DFT results

Compound & Symmetry & Case & Method & Remark & Result & experiment \\
\hline
InSb$_{2}$Te$_{4}$ & Cmcm & - & r2SCAN+rVV10 & - & V$_{zz}$(In) 13.1 ×10²¹ V/m²; In quadrupolar asymmetry parameter η$_{Q}$ 0.11; absolute value of the nuclear quadrupole coupling constant of indium 244 MHz; highest NQR transition frequency for In 40.6 MHz; V$_{zz}$(Sb) 4.70 ×10²¹ V/m²; Sb quadrupolar asymmetry parameter η$_{Q}$ 0.12 & - \\
AgRe2O2F6 & C2/m & - & DFT (r2SCAN) & - & nearest-neighbour Re–O distance 1.86 angstrom; nearest-neighbour Re–F distance 1.91 angstrom; nearest-neighbour Ag–F distance 2.33 angstrom & - \\
CdSe$_{2}$O$_{5}$ & C2/c & - & DFT (r2SCAN) & - & V$_{zz}$(Cd) 2.33 ×10²¹ V/m²; Cd quadrupolar asymmetry parameter η$_{Q}$ 0.70; V$_{zz}$(Se) -37.4 ×10²¹ V/m²; Se quadrupolar asymmetry parameter η$_{Q}$ 0.50 & - \\
lead scandium niobium oxide Pb$_{2}$ScNbO$_{6}$ & R$\bar{3}$ & - & mBJ & - & calculated E$_{g}$^dir 3.243 eV & Pb2ScNbO6 (alloy, Pm-3m): band gap = 3.2 eV (optical absorption edge) \\
Mg2GeS4 & I-42m & - & TM & doubtful: it includes the strain energy of another functional's geometry & E$_{f}$ -1.02 eV per atom & - \\
LaYV2O8 & I-4 & -3% biaxial strain in the (100) plane & HSE06+BSE & doubtful & E$_{B}$ of the lowest-lying direct exciton 1.064 eV; lowest bright exciton energy 3.784 eV; RI at 589 nm (incl. excitons) 2.293 & - \\
Na4H4TeS3 & Cm & - & r2SCAN+D3(BJ) & doubtful & mean high-frequency relative permittivity 4.893; direction-averaged n(0) 2.212 & - \\
C$_{32}$H$_{22}$Cd$_{2}$N$_{6}$O$_{14}$ & P$\bar{1}$ & - & r2SCAN+rVV10 & - & electron effective mass along a 38 m₀ & - \\
strontium zirconium nitride SrZrN$_{2}$ & R$\bar{3}$m & - & HSE06+SOC & - & S$_{a}$ (undoped, 600 K) -239 μV K⁻¹; S$_{a}$ (undoped, 900 K) -207 μV K⁻¹; Seebeck coefficient along c at zero doping and T = 600 K -676 μV K⁻¹; Seebeck coefficient along c at zero doping and T = 900 K -474 μV K⁻¹ & - \\
a-AlSiYO$_{x}$N$_{y}$ (Al:Si:Y = 75:16:9, O:N = 61:39) & - & - & r2SCAN+rVV10 & a learned potential made the glass & density 3.29 g cm⁻³ & - \\
La$_{3}$Os intermetallic & Pnma & (001)-oriented surface, outermost layer Os, subsurface La & DFT (r2SCAN) & - & scalar surface stress ½ Tr f (positive if tensile) -0.2 N/m & - \\
rubidium copper gold hydride Rb$_{2}$CuAuH$_{6}$ & I4/mmm & - & DFT (r2SCAN) & - & hull distance 46 meV atom⁻¹; energy of cohesion 2.44 eV per atom; density 4.82 g cm⁻³; ΔE$_{f}$ with SOC -0.165 eV per atom & - \\
copper silver oxide CuAgO$_{3}$ & P2 & 2 + 2 superlattice & MACE-MPA-0+D3(BJ) (machine-learned potential) & - & modulus of rigidity (Hill average) 32.38 GPa; polycrystalline Young's modulus (Hill) 86.12 GPa; Hill-averaged Poisson ratio 0.330; longitudinal wave speed c$_{L}$ in a polycrystal 4.476 km s⁻¹; transverse wave speed c$_{T}$ in a polycrystalline solid 2.255 km s⁻¹; Debye temperature (elastic) 334.1 K & - \\
magnesium beryllium sulfide Mg$_{3}$BeS$_{4}$ & I$\bar{4}$2m & - & hybrid DFT (HSE06) & - & calculated energy gap 4.52 eV & - \\
scandium silver fluoride ScAgF$_{4}$ & P2$_{1}$/c & - & DFT (PBEsol) & - & a 5.987 angstrom; b 5.169 angstrom; lattice constant c 5.731 angstrom; density 4.385 g cm⁻³; average nearest-neighbor distance 2.046 angstrom; lattice angle β of the conventional cell 102.3 deg & - \\
Y$_{6}$Mg$_{23}$Pt intermetallic & Fm$\bar{3}$m & - & DFT (r2SCAN) & - & ħω_p (intraband, unscreened) 2.30 eV; lowest bulk plasmon energy 11.41 eV; LSPR quality factor −ε′/ε″ (λ = 633 nm) 0.65; solar absorptance at zero transmittance 28 %; fraction of daylight transmitted by a 10-nm-thick film 23 %; ⟨ε$_{2}$^inter⟩ (800–2500 nm) 59 & - \\